{"compound": "WC-type MoC(11-20) surface", "system": "10.1 Å thick layer", "method": "DFT-PBEsol", "average nearest-neighbor distance ⟨d_NN⟩ [Å]": 2.123, "slab thickness between the outermost nuclei [Å]": 8.496, "shortest nearest-neighbor distance [Å]": 2.021}
{"compound": "AlSb", "method": "DFT-PBE", "average volume per atom [Å³/atom]": 30.4, "experiment": "volume 28.86 Å³/atom (diffraction)"}
{"compound": "Cd₂IrCe", "space_group": "No. 63", "method": "DFT-r2SCAN", "mass density [g cm⁻³]": 10.60, "crystal binding energy relative to isolated atoms [eV atom⁻¹]": 3.79, "electronic DOS g(E_F) [per eV per atom]": 1.06}
{"compound": "IrCaSi₃", "space_group": "No. 107", "method": "DFT-PBE", "electronic DOS in a window of about ±0.2 eV centered on the Fermi energy [states/eV per atom]": 0.383}
{"compound": "Ni₂Te", "space_group": "No. 129", "method": "r²SCAN+rVV10", "average volume per atom [Å³/atom]": 14.5}
{"compound": "LiF", "space_group": "No. 123", "method": "r²SCAN, of the electrons alone, at long wavelengths", "refractive index (RI)": 1.263, "birefringence": 0.022, "experiment": "LiF (Fm-3m): refractive index 1.38 (at 540 nm)"}
{"compound": "NiCdO₂", "space_group": "No. 227", "method": "r²SCAN+U", "average volume per atom [Å³/atom]": 11.0}
{"compound": "BaFeO3", "space_group": "R3m", "system": "neutral O vacancy, O-rich", "method": "r²SCAN+U", "ΔE_f [eV]": 0.91}
{"compound": "CuMnTe2", "space_group": "I-42d", "method": "r²SCAN+rVV10", "average volume per atom [Å³/atom]": 27.3}
{"compound": "SnRa₂Cl₆", "space_group": "No. 157", "method": "r²SCAN+rVV10", "net spin moment [μB/atom]": 0.00}
{"compound": "LuRhCl6", "space_group": "P312", "method": "rev-vdW-DF2", "mass density [g cm⁻³]": 4.07, "decomposition energy ΔE_d (compound minus competing phases) [meV atom⁻¹]": 27}
{"compound": "B2 AlCo", "space_group": "No. 221", "method": "optB88-vdW", "enthalpy of formation [eV atom⁻¹]": -0.61, "experiment": "formation enthalpy -110.5 kJ/mol (cubic, 298 K)"}
{"compound": "Sn₃Zr₃Sc₂B", "space_group": "No. 193", "method": "a learned potential, quasi-harmonic to first order, on a structure that the potential relaxed and DFT didn't", "orientationally averaged coefficient of linear thermal expansion α at room temperature from a machine-learned interatomic potential [ppm/°C]": 9.2, "average coefficient of linear thermal expansion between 300 and 1000 K from a machine-learned interatomic potential [ppm/°C]": 9.7, "Grüneisen γ (300 K, ML potential)": 1.54, "α_V K_T (300 K, ML potential) [MPa/K]": 2.90, "linear thermal expansion coefficient along the a axis at room temperature from a machine-learning potential [ppm/°C]": 7.5, "b-axis CTE at room temperature (ML potential) [ppm/°C]": 7.5}
{"compound": "Sr₂ClF₃", "space_group": "No. 224", "method": "DFT-PBEsol", "mass density [g cm⁻³]": 3.800, "average nearest-neighbor distance ⟨d_NN⟩ [Å]": 2.668, "lattice parameter along the a axis [Å]": 6.162, "average distance between F and its 4 nearest neighbours [Å]": 2.668, "average distance between Cl and its 4 nearest neighbours [Å]": 2.668}
{"compound": "NbTa₃P₄", "space_group": "No. 5", "method": "DFT-PBEsol", "enthalpy of formation [eV atom⁻¹]": -1.04}
{"compound": "CN adsorbed on the Si-terminated 3C-SiC(111) surface at a strain of −1%", "method": "r²SCAN", "ionisation energy [eV]": 10.8, "electron affinity [eV]": 9.17}
{"compound": "HgMgS₂", "space_group": "No. 115", "system": "+2% equibiaxial strain in (001)", "method": "DFT-r2SCAN", "calculated min. direct gap [eV]": 1.626}
{"compound": "Nb5Si3", "space_group": "P63/mcm", "method": "DFT-r2SCAN", "calculated band-gap energy [eV]": 0.00, "experiment": "Nb5Si3 (I4/mcm): band gap 0 eV (metallic, no gap)"}
{"compound": "W₂Zr", "space_group": "No. 227", "system": "+1% equibiaxial strain in (110)", "method": "DFT-r2SCAN", "electron-phonon coupling parameter": 0.205, "300 K electron mean free path [nm]": 15.93}
{"compound": "CdZnSeTe", "space_group": "No. 25", "system": "superlattice with 3/3 periodicity", "method": "DFT-PBEsol", "calculated band-gap energy [eV]": 0.56}
{"compound": "MgBa₃KSb₃", "space_group": "No. 6", "method": "DFT-HSE06", "calculated minimum vertical gap between the valence and conduction bands [eV]": 1.38, "mass density [g cm⁻³]": 4.33}
{"compound": "Ag₂SeO₄", "space_group": "No. 157", "method": "rev-vdW-DF2", "net spin moment [μB/atom]": 0.00}
{"compound": "Hf₂N₂ClBr", "space_group": "No. 160", "system": "2D sheet, thickness 1 layer", "method": "MACE-MPA-0+D3(BJ) (machine-learned potential)", "cleaving energy [J/m^2]": 0.29}
{"compound": "Al₂PAs", "space_group": "No. 160", "method": "GW (G0W0 from PBE)", "calculated band-gap energy [eV]": 2.05}